* wurtzite GaP in P63mc, P = 2 GPa: DFT (PBEsol) atomic volume 19.6 Å³ per atom [experiment: GaP (F-43m) at ambient pressure: volume = 20.24 Å³/atom (diffraction)]
* O8PdS2Tl in P-1: HSE06 hybrid DFT max abs(m) in Pd atomic spheres 0.64 Bohr magnetons